Calculated properties

r2SCAN predicts that W3MnB4 (Pmm2) has a mean atomic volume of 9.9 Å³/atom. r2SCAN predicts that Sr2Zn15Ga2 (R-3m) has a mean atomic volume of 16.6 Å³/atom. r²SCAN+U predicts that Sr3FeO4F (I4/mcm) has a mean atomic volume of 14.6 Å³/atom. r²SCAN+rVV10 predicts that Na3(NO3)(SO4)·H2O (P21/m) has a mean atomic volume of 11.9 Å³/atom. SevenNet-0 (machine-learned potential) predicts that CdBe5S4Te2 (P3m1) has a mean atomic volume of 19.0 Å³/atom. r2SCAN predicts that Sr2MgGe2N2 (P21/m) has a mean atomic volume of 20.1 Å³/atom. r2SCAN predicts that AgSn2 (I4/mmm) has a mean atomic volume of 23.7 Å³/atom. r2SCAN predicts that Mg8Ag2Sn (Imm2) has a mean atomic volume of 21.2 Å³/atom. r2SCAN predicts that W2Mo (Cmcm) has a mean atomic volume of 15.8 Å³/atom. SevenNet-0 (machine-learned potential) predicts that Ti2CGe (R3m) has a mean atomic volume of 13.5 Å³/atom. r2SCAN gives Mg2InSn3 (Cmmm) a mean atomic volume of 24.6 Å³/atom. r2SCAN gives MoO(P2O7) (P21/c) a mean atomic volume of 14.5 Å³/atom. r2SCAN gives wurtzite zinc monoselenide a mean atomic volume of 22.8 Å³/atom. Experiment gives it a volume of 22.39 Å³/atom (diffraction). rVV10 gives Cr2CP2 (R-3m) a mean atomic volume of 11.3 Å³/atom. HSE12s predicts that IrAg2In3 (P2/m) has a mean atomic volume of 19.2 Å³/atom. r2SCAN gives Rb2K3Re5O20 (I-4) a mean atomic volume of 17.7 Å³/atom.